First-principles data

Within r²SCAN, cubic Yb4As3 is found to have a volume of 24.0 Å³/atom. Experimentally, Yb4As3 (R3c) has a volume of 24.48 Å³/atom (diffraction).
Within r²SCAN, LiSnPS (Pca21) is found to have a volume of 23.3 Å³/atom.
Within r²SCAN, HfZr3Mo2Si4 (Imma) is found to have a volume of 17.0 Å³/atom.
palmierite-type Ba3Nb2O8 (R-3m) was studied in GGA-PBEsol, where its volume equals 17.0 Å³/atom. In the lab, it shows a volume of 17.29 Å³/atom (diffraction).
Within r²SCAN, Hf2RhGa3 (No. 8) is found to have a volume of 16.9 Å³/atom.
NiAl3V4O16 (No. 2) was studied in r2SCAN+U, where its volume equals 10.9 Å³/atom.
Within r²SCAN, Dy2Pd2In (No. 127) is found to have a volume of 21.7 Å³/atom.
ordered ZnS0.5Se0.5 (No. 141) (under 2 GPa pressure) was studied in r²SCAN, where its volume equals 17.1 Å³/atom.
Within r2SCAN+rVV10, SrPbTe2 (No. 166) is found to have a volume of 35.8 Å³/atom.
LaCu3Se3 (No. 162) was studied in r²SCAN, where its volume equals 21.2 Å³/atom.
Within r2SCAN+U, CaVTeO6 (P-31c) is found to have a volume of 12.7 Å³/atom.
chalcopyrite AgInSe2 (I-42d) (+1.5% biaxial strain in the (110) plane) was studied in optPBE-vdW, where its volume equals 29.8 Å³/atom. Measurements on unstrained AgInSe2 (I-42d) find a volume of 27.00 Å³/atom (diffraction).
Within r2SCAN+U, Mn3Al2Si3O12 (Ia-3d) is found to have a volume of 9.8 Å³/atom. When Mn3Al2Si3O12 (Ia-3d) is measured, the volume is 9.79 Å³/atom (261 K, diffraction).
K2MnInBr6 (No. 2) was studied in r2SCAN+U+rVV10, where its volume equals 31.1 Å³/atom.
Within r²SCAN, VRh4Zn3 (R-3m) is found to have a volume of 13.3 Å³/atom.
Within r2SCAN+SOC, TiAgSn (No. 194) is found to have a volume of 18.8 Å³/atom.
Within MACE-MPA-0 (machine-learned potential), Ba2UCrO6 (No. 225) is found to have a volume of 14.8 Å³/atom.
Zn2HfO4 (C2/m) (+0.5% biaxial strain in the (010) plane) was studied in r2SCAN+D3(BJ)-ATM, where its volume equals 12.7 Å³/atom.
CsIO3 (Pmn21) was studied in PBE0-1/3+SOC, where its volume equals 20.9 Å³/atom. Experimentally, CsIO3 (R3m) has a volume of 20.37 Å³/atom (296 K, diffraction).
Pd2IrTe6 (P-31m) was studied in r2SCAN+rVV10, where its volume equals 24.4 Å³/atom.
CsKNa2SeTe (No. 99) was studied in r²SCAN, where its volume equals 34.7 Å³/atom.
HfZnGe (I4/mmm) was studied in r²SCAN, where its volume equals 16.9 Å³/atom.
Within DFT-LDA, GeSi5 (No. 156) is found to have a volume of 20.1 Å³/atom.
NbMoSi3C5 (No. 156) was studied in SevenNet-l3i5 (machine-learned potential), where its volume equals 11.6 Å³/atom.
Within r²SCAN, K2ScNp3O12 (No. 166) is found to have a volume of 17.8 Å³/atom.
SrAuSi3 (No. 107) was studied in r²SCAN, where its volume equals 19.4 Å³/atom.
ZnSbS3 (No. 12) was studied in HSE06+D3(BJ) (remark: doubtful: it relaxed to a cell whose proportions differ from the given one's by over 8%), where its volume equals 21.4 Å³/atom.
BaAg2RuBr8 (No. 2) was studied in r2SCAN+rVV10, where its volume equals 28.5 Å³/atom.
Within r²SCAN, La2GeN (Cmcm) is found to have a volume of 22.9 Å³/atom.
Within PET-MAD-S 1.6 (machine-learned potential), Ti4As4Te3Se (No. 5) is found to have a volume of 20.0 Å³/atom.
Within r2SCAN+rVV10, C16H13BrN4O4S (No. 2) is found to have a volume of 10.5 Å³/atom.
Within SevenNet-0 (machine-learned potential), CaZnSn (No. 194) is found to have a volume of 25.0 Å³/atom. When CaZnSn (P63mc) is measured, the volume is 23.86 Å³/atom (diffraction).